DFT results

La2GaGe2 (space group C2/m)
functional: r2SCAN
E_f: -0.88 eV per atom

Al₃ZnSc₂ (space group R-3m, no. 166)
functional: r2SCAN
Zn–Al nearest-neighbor distance: 2.63 Å
Sc–Al nearest-neighbor distance: 3.08 Å

C4H10N2O4 (space group P212121)
functional: DD-RSH-CAM
computed band gap: 9.68 eV
experiment: optical gap 5.1 eV (single crystal, UV-vis absorbance and diffuse reflectance edge)

C₂₀H₁₈O₂ (space group P2₁/c, no. 14)
functional: r2SCAN+rVV10
distance to the convex hull: 187 meV atom⁻¹
E_coh: 5.13 eV per atom
mass density: 1.33 g/cm³

Y2GaAs (space group Cmcm)
functional: r2SCAN
interband ε_2 at 0.5 eV: 15
interband ε_2 at 0.75 eV: 8.2
interband ε_2 at 1 eV: 11
interband ε_2 at 1.25 eV: 8.6
interband ε_2 at 1.5 eV: 9.6
interband ε_2 at 2 eV: 13

BeCd₃Te₄ (space group I-42m, no. 121), n-type carriers
functional: r2SCAN+SOC
(PF/τ)_max (600 K, abs(S) ≥ 100 μV/K): 3.8 ×10¹⁰ W/(m K² s)

KHg2Br4 (space group P1)
functional: r2SCAN+rVV10
mean atoms-in-molecules (AIM) charge on K: 0.86 e
mean atoms-in-molecules (AIM) charge on Hg: 0.56 e
mean atoms-in-molecules (AIM) charge on Br: -0.49 e

ZnPdTi₄ (space group P4/mmm, no. 123)
functional: r2SCAN+rVV10
E_f: -0.32 eV per atom

NbAl₃Li₄O₈ (space group P6₃/mmc, no. 194), element: O
functional: r2SCAN
mean O 1s core-level shift due to screening: 2.12 eV

In₃Co (space group P4₂/mnm, no. 136)
functional: r2SCAN
cobalt 3d occupation number per atom: 8.1
cobalt 3d band centre (filled states only, Fermi level at zero): -1.65 eV
indium 5s occupation number per atom: 1.1
indium 5s band centre (filled states only, Fermi level at zero): -5.76 eV
indium 5p occupation number per atom: 2.0
indium 5p band centre (filled states only, Fermi level at zero): -3.80 eV

wolframite-type VInO₄(010) surface, terminated by 2 O, with In beneath
functional: r2SCAN
direction-averaged surface stress (tensile positive): 0.7 N/m

VHfCl₆ (space group P-31c, no. 163)
functional: r2SCAN+U+rVV10
n-type DOS effective mass: 8.0 m_e
N_C (300 K): 5.6e+20 cm^-3
energy of the next same-spin conduction band above the lowest conduction band: 0.00 eV
effective mass of holes: 35 m_e
effective hole mass for density of states calculations: 25 m_e
N_v at 300 K: 3.1e+21 cm^-3

V₂AlSe₄ (space group P-1, no. 2)
functional: r2SCAN+rVV10
maximum local magnetic moment: 2.10 Bohr magnetons
magnetization: 0.00 T
energy change from FM to the most stable non-FM ordering: -51 meV per magnetic atom

NiFe₅Si₂ (space group P-4m2, no. 115)
functional: r2SCAN
interband ε_2 at 3 eV: 12
interband ε_2 at 5 eV: 7.3

F-43m GaP(110) on Cmc21 Rb2S3(100)
functional: r2SCAN+rVV10
interface separation energy: 0.64 J/m^2
shortest interatomic distance across the interface: 2.39 Å
potential step due to the interface dipole: 1.12 eV

perovskite GaYO₃
functional: r2SCAN
volume: 11.0 Å³ per atom

Y₂GeWO₈ (space group I-4, no. 82)
functional: r2SCAN
n (E ⊥ c): 2.068
refractive index n_c (E ∥ c): 2.003

Sn₃Au₄La (space group P4/mmm, no. 123)
functional: r2SCAN
volume: 23.8 Å³ per atom

Ge2P2Se6 (space group Pc)
functional: r2SCAN+rVV10
mean Bader atomic volume of germanium: 21.3 Å^3
mean Bader atomic volume of phosphorus: 14.7 Å^3
mean Bader atomic volume of selenium: 30.5 Å^3

In₂Ba₃O₆ (space group I4/mmm, no. 139)
functional: r2SCAN+rVV10
max. AOFM for longitudinal acoustic waves: 2.64 10⁻¹⁵ s³/kg
highest value of the Brillouin figure n⁷p²/(ρv): 127 10⁻⁹ m² s/kg
pressure dependence of the mean index of refraction d⟨n⟩/dP: -0.79 10⁻³ per GPa
maximum stress-optic coefficient: 3.33 per TPa

Tl3Pb2NbS6 (space group C2/m)
functional: r2SCAN+rVV10
distance to the convex hull: 6 meV atom⁻¹
E_coh: 3.94 eV per atom
mass density: 7.18 g/cm³
formation energy per atom including spin-orbit coupling: -0.656 eV per atom

bilayer with MoₓW₁₋ₓTe₂ (x = 0.5) on top of MoSeS
functional: r2SCAN+rVV10 with HSE06 band edges
band offset CBM(Mo₀.₅W₀.₅Te₂) − CBM(MoSeS): 0.630 eV

Mn₁₃Tb₁₀C₁₈ (space group I-43m, no. 217)
functional: r2SCAN
bulk elastic modulus: 144 GPa

a-AsTeSe (atomic ratio As:Te:Se = 24:37:39)
functional: r2SCAN+rVV10
remark: a learned potential made the glass; this method failed its lab check; its conductivities tend to be low
κ_AF at 300 K: 0.134 W/mK
coefficient of thermal diffusivity at 300 K: 0.108 mm²/s

KRaBiO4 (space group I4mm)
functional: r2SCAN
valence-band hole effective mass within the ab plane: 5.2 m_e
hole effective mass along c: 5.0 m_e

Pm-3m Na3OCl(100) on Ia-3 AgSbF6(100)
functional: r2SCAN+rVV10
interface separation energy: 1.02 J/m^2
shortest interatomic distance across the interface: 2.04 Å
potential step due to the interface dipole: -1.07 eV

YNbO₈Se₂ (space group Cmce, no. 64)
functional: r2SCAN
volume: 13.6 Å³ per atom

MoZnBaF₇ (space group P2₁/c, no. 14)
functional: r2SCAN+U
stiffness coefficient c46: -7.2 GPa

Li15Pd4 (space group I-43d), dilute Mn solute
functional: r2SCAN
remark: it replaces Li
dissolution energy at saturation: 0.18 eV
ΔV: -1.1 Å³ per solute atom
μ_solute: 4.2 Bohr magnetons

K4MgBr6 (space group R-3c)
functional: r2SCAN+rVV10 shifted to the HSE06 gap
RI at 589 nm (polarization ⊥ c): 1.71
c-axis refractive index at 589 nm: 1.72

Ga₂TeS₂ (space group Cc, no. 9), S_Ga, site 4a at 0 0.07 0, in the growth that favours it most
functional: r2SCAN+rVV10 with HSE06 band edges
E_form at the VBM (q = -3): 7.80 eV

Cr₃MnNa₄Se₈ (space group R-3m, no. 166)
functional: r2SCAN+SOC
MAE per unit volume: 0.11 MJ/m³
MCA energy: 0.059 meV per magnetic atom
anisotropy field B_a: 0.63 T
magnetic hardness parameter √(K/(μ₀M_s²)): 0.83
BH_max limit: 41 kJ/m³
magnetization due to electron spin: 0.45 T